DFT results

r2SCAN gives HoIrSi (space group Pnma, No. 62) a bulk resistivity times mean free path along the axis where the product is largest of 35.9 ×10⁻¹⁶ Ω m².
r2SCAN+rVV10 gives Ba3Sr3Sb2N2 (space group P63/mmc) a shear elastic modulus of 32.8 GPa, a Young's modulus E of 77.7 GPa, a Poisson's ratio of 0.19, a density of 5.24 g/cm3, a bulk modulus B of 41.2 GPa and a universal anisotropy index A^U of 0.02.
HSE06 gives MnSc2TiO6 (space group P21/c, No. 14) a calculated band gap of 3.00 eV.
r2SCAN+rVV10 gives Tl2PdICl3 (space group Amm2, No. 38) a Vzz(Tl) of 3.43 ×10²¹ V/m², an asymmetry parameter η of the Tl EFG tensor of 0.95, a Vzz(I) of 57.5 ×10²¹ V/m², an asymmetry parameter η of the I EFG tensor of 0.05, an unsigned quadrupole coupling constant (QCC) of I of 957 MHz and a highest pure quadrupole resonance frequency of iodine of 287 MHz.
In the lab, bulk LiO (P63/mmc) shows an optical gap of 3.0 eV (powder, 295 K, UV/Vis diffuse reflectance). HSE06 predicts that the lithium peroxide(11-20) surface (space group P-6m2, No. 187) (7.8 Å film) has a calculated Eg^dir of 3.832 eV.
r2SCAN predicts that Co6RhPt (space group P-6m2) has a formation energy from the elements of -0.05 eV/atom.
r2SCAN gives the neutral aluminum vacancy in SrAl2Si2 (space group P-3m1, No. 164) (Al-rich) a ΔEf without atomic relaxation of 2.84 eV.
PBEsol0 predicts that AgGa3As2Se2 (space group P-4m2, No. 115) has a calculated maximum bandgap in the neighbourhood of the Fermi energy of 1.502 eV and a calculated electronic gap between occupied and empty levels of 1.502 eV.